{"compound": "CaMgGe2O6", "space_group": "C2/c", "method": "DFT-r2SCAN", "volume [Å³/atom]": 11.9}
{"compound": "ordered K0.75Li1.25S", "space_group": "P-43m, #215", "method": "DFT-PBEsol", "volume [Å³/atom]": 22.6}
{"compound": "2H delafossite InCuO2", "method": "DFT (LDA)", "theoretical band gap [eV]": 0.23}
{"compound": "zircon-type VLuO4", "method": "DFT-PBEsol", "remark": "without LO-TO splitting", "highest zone-center phonon [cm-1]": 906, "experiment": "highest zone-centre phonon 899 cm⁻¹ (Raman)"}